DFT results

Task: estimate the GGA-PBEsol result for RbCdGaBr₆ (P312, #149) (using the RbCdInBr₆ cell parameters).
Answer: calculated band gap 2.40 eV

Task: estimate the HISS result for SrRh₂SiGe (P4/nmm, #129).
Answer: calculated band gap 0.00 eV

Q: What does HSE give for ZrIn₂Zn (I4/mmm, #139)?
A: The calculated band gap is 0.00 eV.

Q: What does PBE0 give for cubic GeTe (remark: doubtful)?
A: The calculated band gap is 1.07 eV.
Experimentally, GeTe (R3m) has an optical gap of 0.8 eV (crystalline, approximate absorption edge, probably Burstein-shifted above the true gap).

Task: estimate the HSE result for La2Cu2O5 (P42/m).
Answer: calculated band gap 3.11 eV

Task: estimate the HSE result for Ti₂NiSi (P4/mmm, #123).
Answer: calculated band gap 0.00 eV

Task: estimate the HSE result for NaTlUSe₃ (P2₁/m, #11).
Answer: calculated band gap 1.76 eV

Task: estimate the vdW-DF result for SrAuSi₃ (Fmm2, #42).
Answer: calculated band gap 0.00 eV
Measurements on SrAuSi3 (I4mm) find a band gap of 0 eV (a metal, no gap).

Task: estimate the GGA-PBEsol result for Hf₂RuAl₃ (P6₃/mmc, #194).
Answer: calculated band gap 0.00 eV

Q: What does WC give for Co2ZrGe2 (I4/mmm)?
A: The calculated band gap is 0.00 eV.

Task: estimate the v2-sregTM result for Na2TaBiO6 (R3) (at 2 GPa).
Answer: calculated band gap 1.74 eV

Q: What does GW (G0W0@r²SCAN) give for MgCdZnSe₃ (R3m, #160)?
A: The calculated band gap is 2.41 eV.

Task: estimate the HSE result for C₁₅H₂₀O₃ (P-1, #2).
Answer: calculated band gap 5.25 eV

Q: What does HISS give for ordered In₀.₂₅Al₀.₇₅Sb₀.₇₅As₀.₂₅ (P3m1, #156)?
A: The calculated band gap is 0.62 eV.

Q: What does HSE give for MgGa₈Al₂ (P-1, #2)?
A: The calculated band gap is 0.00 eV.

Q: What does GGA-PBEsol give for PdCu5Sn2 (Pmm2)?
A: The calculated band gap is 0.00 eV.